First-principles data

compound & symmetry & expt. & theory & remark & result \\
\hline
fcc Cs & - & Cs (Im-3m): longitudinal speed of sound 1090 m/s (295 K), transverse speed of sound 590 m/s (at 12 MHz), Debye temperature 40 K (0 K) & rVV10 & - & longitudinal sound velocity 1.29 km s⁻¹; shear-wave speed 0.622 km s⁻¹; Debye temperature 42.3 K \\
CsCl-type TmCd & - & - & DFT-LDA & - & longitudinal sound velocity 3.40 km s⁻¹; shear-wave speed 1.74 km s⁻¹; Debye temperature 199 K \\
LuNiC$_{2}$ & Amm2, no. 38 & LuNiC2 (monoclinic CDW superstructure, Cm): Debye temperature 500 K (single crystal, calorimetric, low temperature specific heat) & OFR2 & - & longitudinal sound velocity 5.84 km s⁻¹; shear-wave speed 3.36 km s⁻¹; Debye temperature 490 K \\
amorphous B$_{19.5}$Zn$_{9.5}$Al$_{7.4}$Ca$_{6.9}$O$_{56.7}$ & - & - & r2SCAN+rVV10 & a learned potential made the glass & longitudinal sound velocity 5.56 km s⁻¹; shear wave speed 2.90 km s⁻¹ \\